At the r2SCAN+rVV10 level, C2H6Se2 in #43 shows an E_above_hull of 94 meV per atom, an E_coh per atom of 3.58 eV/atom and a ρ_calc of 2.55 g/cm^3.

According to r2SCAN+rVV10, Ba2Y3Te6 in #12 has a nearest-neighbour Y–Te distance of 3.08 Å and a nearest-neighbour Ba–Te distance of 3.42 Å.

According to r2SCAN+rVV10, C14H14BrNO3 in #2 has a me* (DOS) of 7.2 m₀, a NC (300 K) of 4.8e+20 per cm³, an energy of the next conduction band above the lowest one of 0.12 eV, a mh* of 15 m₀, a valence-band density-of-states effective mass of 14 m₀ and an effective density of states at the valence band edge at 300 K of 1.3e+21 per cm³.

According to r2SCAN+rVV10, Hg3Tl4O2 in #12 has a real part ε1 of the complex permittivity for 633 nm light of 6.9 and an imaginary part of the dielectric function at 633 nm of 18.

According to r²SCAN, Fe6CoPt5 in #71 has a DOS(EF) (with SOC) of 0.73 per eV per atom and a cohesive energy per atom with spin-orbit coupling (SOC) of 5.10 eV/atom.

At the r²SCAN level, K2Li2SnTe4 in Fmm2 (+1.2% biaxial strain in the (001) plane) (remark: without LO-TO splitting) shows a top zone-centre optical mode of 350 cm⁻¹.

At the r²SCAN level, Co2NiPt in #25 shows an enthalpy of formation of -0.04 eV/atom.

According to r²SCAN, CaIrN in #131 has an average volume per atom of 16.6 Å3/atom.

According to r2SCAN+U, Sr2NiF6 in #136 has a nickel 3d occupation number per atom of 8.1, an occupied Ni 3d band centre relative to the VBM of -1.36 eV, a fluorine 2p occupation number per atom of 5.8 and an occupied F 2p band centre relative to the VBM of -2.36 eV.

At the r2SCAN+U+rVV10 shifted to the HSE06 gap level, HgFe2Br8 in #12 shows a refractive index nb at 589 nm of 2.16, a n (λ = 589 nm, E at 15° to c) of 2.36 and an index of refraction at 589 nm along a principal axis tilted 18° from a of 2.41.

At the r²SCAN level, VNi9In2 in #123 shows an absorption cross section per particle volume (C_abs/V) for a small sphere immersed in water, 400 to 700 nm of 14 μm²/μm³ and an absorption cross section per particle volume (C_abs/V) for a small sphere immersed in water, 700 to 1350 nm of 2.6 μm²/μm³.

At the HSE06+D3(BJ) level, W3ZrS6Te2 in #44 (uniaxial strain ∥ [001]: +1%) shows a computed energy band gap of 0.00 eV.

As measured, Co4N (Pm-3m) has an ordered moment of 1.75 μB (film, for Co, 17 K, polarised neutron reflectivity at 0.5 T). According to LDA, antiperovskite Co4N (pressurized to 4 GPa) has a N(E) within ~0.2 eV of EF of 1.428 states/eV per atom, a spin polarisation near the Fermi level of -73.50 % and a largest on-site spin moment of 1.839 μ_B.

At the HISS level, a SnGe4SSe4(11-20) slab in #160 (thickness t = 3.9 Å) shows a computed energy band gap of 1.75 eV.

At the r²SCAN level, Na2ZnTi3O8 in #160 shows a zinc 3d occupation number per atom of 9.9, an occupied Zn 3d band centre relative to the VBM of -4.51 eV, a titanium 3d occupation number per atom of 1.9, an occupied Ti 3d band centre relative to the VBM of -3.08 eV, an oxygen 2p occupation number per atom of 5.0 and an occupied O 2p band centre relative to the VBM of -2.19 eV.

According to r²SCAN, Cu2ZrSeS2 in #12 has a high-frequency dielectric constant of 9.44, an ionic dielectric constant of 5.19, a refr. index of 3.07, an optical birefringence of 0.512, a reflectance in the transparent region below the gap of 0.259 and an electronic part of the polarisability (αel) of 21.3 Å³ per formula unit.

At the r2SCAN+U level, Ca2CrF8 in #2 shows an average volume per atom of 13.0 Å3/atom.

According to r²SCAN, Li4Ca2MgSi2N6 in #12 (600 K) has a phononic part of the thermal conductivity for heat flow along the crystallographic a axis of 4.1 W m-1 K-1, a b-axis lattice thermal conductivity of 3.6 W m-1 K-1 and a κph ∥ c of 4.2 W m-1 K-1.

At the r²SCAN level, the (111) surface of Re3Ni in Pm-3m (no spin) shows a surface energy of 2.68 J m⁻².

At the r²SCAN level, Y4GeSiC in #63 shows a solar absorptivity of the opaque material of 55 %, a fraction of daylight transmitted by a 10-nm-thick film of 28 %, a spectral width of the indefinite-permittivity range of 0.00 eV and a mean interband ε″ (800–2500 nm) of 18.

According to r²SCAN, the Ge(001)–ErPt2 interface has an interface energy per unit area of 0.43 J m⁻².

At the r²SCAN level, Zr2Nb in #63 shows a N(E) within ~0.4 eV of EF of 1.232 states/eV per atom, a directionally averaged bare plasma frequency of 4.132 eV and a directionally averaged resistivity–mean free path product of 10.57 10⁻¹⁶ Ω m².

According to r2SCAN+rVV10, ScAsS3 in #62 has a bulk modulus of 30 GPa.

According to r²SCAN, the 193Ir Mössbauer spectrum of La3IrAu2 in #12 has a δIS (Ir, rel. to Ir metal) of 3.64 mm/s.

According to r2SCAN shifted to the HSE06 gap, α-Gd2S3 has a computed blueshift of the absorption onset from the bandgap of 0.48 eV, a threshold energy for direct absorption of 10 per micrometer of 3.01 eV, a 589 nm absorption coefficient due to k-conserving transitions of 1.5 per μm and a theoretical maximum power conversion efficiency of a 0.5 μm thick solar cell from direct absorption of 17.8 %.

At the r²SCAN level, Ca4MgAg5 in #123 shows an absorption cross section per particle volume (C_abs/V) for a small sphere immersed in water, 400 to 700 nm of 41 μm²/μm³ and an absorption cross section per particle volume (C_abs/V) for a small sphere immersed in water, 700 to 1350 nm of 5.0 μm²/μm³.

According to r2SCAN with HSE06 band edges, substitutional oxygen on the fluorine site in BaTaF7 in #205 (on the 24d position, fractional coordinates 0.1, 0.13, 0.77) has a zero-phonon energy for electron capture at a centre of charge 0 of 4.19 eV, a lattice relaxation energy for electron capture by the 0 charge state of 2.22 eV, a mean phonon energy ħω for electron capture at q = 0 of 47 meV, a HR factor S, lower limit (e⁻ capture, charge state 0) of 47.0, a classical barrier for nonradiative electron capture in the 0 charge state of 0.44 eV and a free-to-bound emission peak (radiative electron capture, initial q = 0) of 1.98 eV.

According to HSE06, Cr2Ti3Nb(PO4)6 in #1 has a largest sphere-integrated Cr moment magnitude of 3.25 μ_B and a largest sphere-integrated Ti moment magnitude of 0.70 μ_B.

At the r²SCAN level, Ba3Y2ReO9 in #164 shows a (ρλ)_max (worst transport axis) of 550 ×10⁻¹⁶ Ω m² and a spin polarization of the current of 100 %.

At the PBEsol level, an Au5Cu3(110) slab in #123 (thickness t = 4.0 Å) shows a surface energy of 1.38 J m⁻².

At the r2SCAN+rVV10 shifted to the HSE06 gap level, Pb2CdS3 in Imm2 shows a computed blueshift of the absorption onset from the bandgap of 0.58 eV, a threshold energy for direct absorption of 10 per micrometer of 2.41 eV, a 589 nm absorption coefficient due to k-conserving transitions of 4.2 per μm and a theoretical maximum power conversion efficiency of a 0.5 μm thick solar cell from direct absorption of 16.4 %.

According to r²SCAN, Nd5Zr3Ni16As12 in #189 has a ⟨V_Bader⟩(Nd) of 18.4 Å³, a ⟨V_Bader⟩(Zr) of 13.3 Å³, a ⟨V_Bader⟩(Ni) of 13.0 Å³ and a ⟨V_Bader⟩(As) of 18.6 Å³.